| Compound | Symmetry | Case | measured | Method | Remark | Result |
|---|---|---|---|---|---|---|
| X1-Y2SiO5 | - | Mg incorporated on the Y sublattice (MgY), 4e site (0.03, 0.13, 0.23) | - | HSE06 | - | transition level ε(+2/+1) measured from the VBM 0.73 eV; transition level ε(+2/+1) measured down from the CBM 5.79 eV; transition level ε(+1/−1) measured from the VBM 1.02 eV; transition level ε(+1/−1) measured down from the CBM 5.50 eV |
| KZnSb(11-20) | P-6m2 | slab thickness = 9.0 Å | - | HSEsol | - | CBM depth below vacuum 2.55 eV |
| Sn2WMo2S10 | Cm | sheet, N = 2 layers | - | r2SCAN+D3(BJ) | - | cleavage energy 0.40 J m⁻² |
| CaYTe2 | P-3m1 | - | - | r2SCAN, from the Fermi surface | - | r2SCAN mean plasma frequency ω_p 3.19 eV |
| ScRh6Ir | P4/mmm | - | - | r2SCAN | - | ε_2^inter(0.5 eV) 155; ε_2^inter(0.75 eV) 102; ε_2^inter(1 eV) 73; ε_2^inter(1.25 eV) 56; ε_2^inter(1.5 eV) 49; ε_2^inter(2 eV) 35 |
| DyRh3C | Pm-3m | electrons | - | r2SCAN with spin–orbit coupling | The undoped crystal's own electrons and holes change the coefficient by 10 μV/K or more up to 10²¹ per cm³ at 300 K, up to 10²¹ at 600 K and up to 10²¹ at 900 K, and the second set's often at heavier doping and lower temperature too. Those values hang on the overlap, and on giving electrons and holes the same relaxation time. r2SCAN can close a real gap. In the DFT code and without spin-orbit coupling, HSE06 gives these bands no gap | thermopower at 900 K for a doping level of 1e+18 cm⁻³ -7 uV/K; thermopower at 900 K for a doping level of 1e+19 cm⁻³ -7 uV/K; thermopower at 900 K for a doping level of 1e+20 cm⁻³ -10 uV/K; thermopower at 900 K for a doping level of 1e+21 cm⁻³ -27 uV/K |
| CsMnICl6 | C2 | - | - | r2SCAN+U+rVV10 | - | E_f -1.09 eV/atom |
| Mg3Rh2Cd3 | P-62m | - | - | r2SCAN | - | D_calc 7.05 g/cm^3; formation energy with respect to competing phases 22 meV per atom; E_coh 2.70 eV/atom; N(E_F) 0.39 per eV per atom |
| Nb3Ir4Ga | P4/mmm | - | - | r2SCAN | - | ε_2^inter(3 eV) 24; ε_2^inter(5 eV) 14 |
| cubic perovskite KTaO3 | - | Se incorporated on the O sublattice (SeO), substituted fraction x = 1/24 | - | MACE-MPA-0 (machine-learned potential) | - | substitution energy 5.62 eV |
| YCu2Ga3 | P6/mmm | - | - | r2SCAN | - | 4p-projected electron count per Ga site in the occupied bands 2.5; occupied Ga 4p band center relative to the Fermi level -4.10 eV |
| RbLaTa2O7 | P4/mmm | - | band gap 3.88 eV (powder, diffuse reflectance) | GW (G0W0@r2SCAN) | - | calculated band gap 4.39 eV |
| CuS (0001)/Cu (100) interface, coincidence cell 4 | - | - | - | r2SCAN+rVV10 | - | d_min (film–substrate) 2.36 Å |
| CuAsO4 | C2/m | native Cu interstitial (Cu_i) | - | r2SCAN+rVV10 with HSE06 band edges | further charges may be stable | transition level ε(+3/+2) measured down from the CBM 2.07 eV |
| TaTi3Mo4 | Pmmm | - | - | PET-OMat-S (machine-learned potential) | - | minimum optical phonon frequency ω_min at the Γ point (imaginary modes negative) 74.91 cm⁻¹ |
| Mo2CoNi2Si4 | P3m1 | - | - | PET-OMat-S (machine-learned potential) | - | E_f -0.09 eV/atom |
| Zr3Mo2Co2Si2 | P21 | - | - | r2SCAN | - | D_calc 7.30 g/cm^3; formation energy with respect to competing phases 78 meV per atom; E_coh 5.75 eV/atom; N(E_F) 0.75 per eV per atom |
| Mg5Pt | P-62m | - | - | r2SCAN | - | Fermi-level density of states 0.37 per eV per atom |
| LuFe6Sn6 | P6/mmm | - | - | r2SCAN | - | compression modulus 105 GPa |
| Ti3GaB8 | P6/mmm | - | - | r2SCAN | - | elastic shear modulus 187.7 GPa; modulus of elasticity in tension 446 GPa |
| GaAl2N3 | Cm | Al-on-Ga antisite defect (AlGa), 2a site (0, 0, 0), most favorable growth conditions for the defect | - | r2SCAN with HSE06 band edges | Its formation energy is below zero at every Fermi level, so either the crystal takes up this defect in bulk, or a competing phase that would limit it isn't listed | formation energy (charge 0, Fermi level at VBM) -0.11 eV |
| MgAu3Zn2 | P4/mmm | - | - | r2SCAN | - | ε_2^inter(3 eV) 4.4; ε_2^inter(5 eV) 3.5 |
| LaCoAl4 | Pmma | (101) surface, ending in La over Al | - | r2SCAN | - | vacuum work function 3.02 eV |
| Cu3Au4 | C2/m | - | - | r2SCAN | - | Drude plasma frequency 8.04 eV; r.m.s. Fermi speed 11.7 ×10⁵ m/s; ρ·λ 9.07 ×10⁻¹⁶ Ω m²; smallest principal plasma frequency 7.77 eV; maximum Drude plasma frequency 8.19 eV; product of bulk resistivity and mean free path (ρ_0λ) along the optimal axis 8.69 ×10⁻¹⁶ Ω m² |